Simulation summary

Pd4 Ti3 (space group I4/mmm) | r2SCAN, harmonic | high-to-low edge ratio of the lowest-lying vibrational band gap at the r2SCAN level (1 if no gap opens) 1.08 | zero-point energy (ZPE) calculated with r2SCAN 28.8 meV per atom | vibrational contribution to the entropy at 298 K using the r²SCAN functional 249.9 J/(mol K)
Ag2 S1 Se2 Sn1 (space group Cmc21), element: Ag | r2SCAN+rVV10, harmonic | high-to-low edge ratio of the lowest-lying vibrational band gap at the r2SCAN level (1 if no gap opens) 1.07 | zero-point energy (ZPE) calculated with r2SCAN 24.7 meV per atom | vibrational contribution to the entropy at 298 K using the r²SCAN functional 265.8 J/(mol K) | Ag phonon band center from r2SCAN 70 cm-1 | average force constant of the Ag atoms from the r2SCAN meta-GGA 48 N/m
N7 Sc6 Ti2 (space group Fm-3m), element: Ti | r2SCAN, harmonic | high-to-low edge ratio of the lowest-lying vibrational band gap at the r2SCAN level (1 if no gap opens) 1 | zero-point energy (ZPE) calculated with r2SCAN 68.3 meV per atom | vibrational contribution to the entropy at 298 K using the r²SCAN functional 240 J/(mol K) | Ti phonon band center from r2SCAN 211 cm-1 | average force constant of the Ti atoms from the r2SCAN meta-GGA 141 N/m | one-dimensional root-mean-square displacement of titanium at 0 K from r2SCAN 0.0428 Å
monoclinic yttrium oxide (Y2O3) | r2SCAN, harmonic | high-to-low edge ratio of the lowest-lying vibrational band gap at the r2SCAN level (1 if no gap opens) 1 | zero-point energy (ZPE) calculated with r2SCAN 58.5 meV per atom | vibrational contribution to the entropy at 298 K using the r²SCAN functional 104.0 J/(mol K) [lab value: Y2O3 (Ia-3): standard entropy = 99.1 J/(mol K) (298.15 K, evaluated compilation)]
In2 S1 Sn1 (space group I-42d) | r2SCAN+rVV10, harmonic | high-to-low edge ratio of the lowest-lying vibrational band gap at the r2SCAN level (1 if no gap opens) 1.04 | zero-point energy (ZPE) calculated with r2SCAN 25.4 meV per atom | vibrational contribution to the entropy at 298 K using the r²SCAN functional 164.8 J/(mol K)
Y7In3N2 (space group I4/mmm) | r2SCAN, harmonic | high-to-low edge ratio of the lowest-lying vibrational band gap at the r2SCAN level (1 if no gap opens) 1.14 | zero-point energy (ZPE) calculated with r2SCAN 32.1 meV per atom | vibrational contribution to the entropy at 298 K using the r²SCAN functional 415 J/(mol K) | volumetric lattice heat capacity C_V/V at 298 K from r2SCAN harmonic phonons 1.59 MJ/(m³·K)
β-cristobalite-like carbon dioxide (CO2) | r2SCAN, harmonic | high-to-low edge ratio of the lowest-lying vibrational band gap at the r2SCAN level (1 if no gap opens) 1 | zero-point energy (ZPE) calculated with r2SCAN 137.4 meV per atom | vibrational contribution to the entropy at 298 K using the r²SCAN functional 20.4 J/(mol K)
As6 O25 Si5 (space group R-3) | r2SCAN, harmonic | high-to-low edge ratio of the lowest-lying vibrational band gap at the r2SCAN level (1 if no gap opens) 1.1 | zero-point energy (ZPE) calculated with r2SCAN 92.1 meV per atom | vibrational contribution to the entropy at 298 K using the r²SCAN functional 522 J/(mol K)
In1 Ni2 Sc2 (space group P4/mbm) | r2SCAN, harmonic | high-to-low edge ratio of the lowest-lying vibrational band gap at the r2SCAN level (1 if no gap opens) 1 | zero-point energy (ZPE) calculated with r2SCAN 28.3 meV per atom | vibrational contribution to the entropy at 298 K using the r²SCAN functional 174.5 J/(mol K)
Ge10 Se3 (space group Im-3) | r2SCAN+rVV10, harmonic | high-to-low edge ratio of the lowest-lying vibrational band gap at the r2SCAN level (1 if no gap opens) 1.03 | zero-point energy (ZPE) calculated with r2SCAN 33.0 meV per atom | vibrational contribution to the entropy at 298 K using the r²SCAN functional 437 J/(mol K)
La4Cu2Te3 (space group C2/m) | r2SCAN, harmonic | high-to-low edge ratio of the lowest-lying vibrational band gap at the r2SCAN level (1 if no gap opens) 1.07 | zero-point energy (ZPE) calculated with r2SCAN 19.1 meV per atom | vibrational contribution to the entropy at 298 K using the r²SCAN functional 400.5 J/(mol K)
CsCl-type PdIn | r2SCAN, harmonic | high-to-low edge ratio of the lowest-lying vibrational band gap at the r2SCAN level (1 if no gap opens) 1 | zero-point energy (ZPE) calculated with r2SCAN 19.2 meV per atom | vibrational contribution to the entropy at 298 K using the r²SCAN functional 89.8 J/(mol K)
ScInSe2 (space group P63/mmc) | r2SCAN+rVV10, harmonic | high-to-low edge ratio of the lowest-lying vibrational band gap at the r2SCAN level (1 if no gap opens) 1 | zero-point energy (ZPE) calculated with r2SCAN 23.4 meV per atom | vibrational contribution to the entropy at 298 K using the r²SCAN functional 169.6 J/(mol K)
P4 Sn2 Te1 Zn3 (space group I-4m2) | r2SCAN+rVV10, harmonic | high-to-low edge ratio of the lowest-lying vibrational band gap at the r2SCAN level (1 if no gap opens) 1.44 | zero-point energy (ZPE) calculated with r2SCAN 37.6 meV per atom | vibrational contribution to the entropy at 298 K using the r²SCAN functional 317 J/(mol K)
Sn3As4 (space group P-43m) | r2SCAN+rVV10, harmonic | high-to-low edge ratio of the lowest-lying vibrational band gap at the r2SCAN level (1 if no gap opens) 1 | zero-point energy (ZPE) calculated with r2SCAN 26.8 meV per atom | vibrational contribution to the entropy at 298 K using the r²SCAN functional 270.2 J/(mol K)
Ag2 In2 S5 Zn1 (space group C2221) | r2SCAN+rVV10, harmonic | high-to-low edge ratio of the lowest-lying vibrational band gap at the r2SCAN level (1 if no gap opens) 1.32 | zero-point energy (ZPE) calculated with r2SCAN 33.8 meV per atom | vibrational contribution to the entropy at 298 K using the r²SCAN functional 361 J/(mol K)